| formula | symmetry | case | functional | remark | total magnetic moment per atom [μ_B/atom] | measured |
|---|---|---|---|---|---|---|
| NaHf₄B₆Bi₂ | P3̄m1 | - | DFT-r2SCAN | - | 0.00 | - |
| Fe3Pt4In | Pmmm | - | HISS | - | 1.35 | - |
| NaSi2N3 | P61 | - | DFT-r2SCAN | - | 0.00 | - |
| Sr₂Mn(CO₃)F₅ | P2₁/c | - | r2SCAN+U | - | 0.33 | - |
| Pu₂Pt | Pnma | (001) surface plane, 9.2 Å thin film | DFT-PBEsol | - | 3.89 | - |
| MnPaReO6 | P-31c | - | r2SCAN+U | - | 0.33 | - |
| Sc₅Ga₂Bi | I4/mcm | - | DFT-r2SCAN | - | 0.25 | - |
| CuMnSe₄ | P2₁/c | - | DFT-r2SCAN | - | 0.69 | - |
| CoNbO₄ | C2/m | - | DFT-r2SCAN | - | 0.00 | - |
| Zr4CN3 | P-3m1 | - | DFT-r2SCAN | - | 0.00 | - |
| TaFe4Ni | F-43m | - | DFT-r2SCAN | - | 1.51 | - |
| SrReO₃ | Cmc2₁ | - | DFT-r2SCAN | - | 0.00 | - |
| ThNi₂H₆ | P6̄2m | - | DFT-r2SCAN | the magnetic order is undecided | 0.00 | - |
| CsBeNpTe3 | P21/m | - | r2SCAN+rVV10 | - | 0.00 | - |
| NaYbP₂O₇ | P2₁/c | - | DFT-r2SCAN | - | 0.09 | - |
| Sr₂CoScAsO₃ | P4/nmm | - | DFT-r2SCAN | the magnetic order is undecided | 0.07 | - |
| HfVGe | P4/nmm | - | DFT-r2SCAN | - | 0.00 | - |
| damiaoite (PtIn₂) | - | - | r2SCAN+rVV10 | - | 0.00 | - |
| Sr6ScAl(BO3)6 | R-3 | - | DFT-r2SCAN | - | 0.00 | - |
| Zn2VSe4 | I-4 | - | DFT-PBEsol | - | 0.14 | - |
| C₂₈H₃₄Cl₄Cu₂N₄O₂ | P1 | - | r2SCAN+rVV10 | - | 0.00 | - |
| quadruple perovskite AgCu₃V₄O₁₂ | - | - | DFT-r2SCAN | - | 0.00 | - |
| Ni2CoTaO6 | R3 | - | PBEsol+SOC | - | 0.40 | - |
| paramelaconite (Cu₄O₃) | - | - | WC | - | 0.10 | - |
| BaRu₂SiC | Cmcm | - | DFT-PBEsol | - | 0.00 | - |
| Zn₃TeSe₂ | Cc | - | DFT-r2SCAN | - | 0.00 | - |
| RbBaMnS₄ | P2₁/m | - | r2SCAN+rVV10 | - | 0.29 | - |
| Rb₂MnCl₄Br₂ | I4/mmm | constrained to the K₂MnCl₄Br₂ lattice | DFT-r2SCAN | - | 0.33 | - |
| FeIr₇ | Fm3̄m | - | vdW-DF-cx | - | 0.00 | - |
| melilite Sr₂CoSi₂O₇ | - | - | r2SCAN+U | - | 0.00 | saturation moment per atom = 0.2917 μB (single crystal, in a saturating field, 2 K, high-field magnetization up to 32 T) |
| Mn16O31Cl | Fmm2 | - | r2SCAN+U | - | 0.01 | - |
| CaZnO₂ | Pna2₁ | - | DFT-r2SCAN | - | 0.00 | - |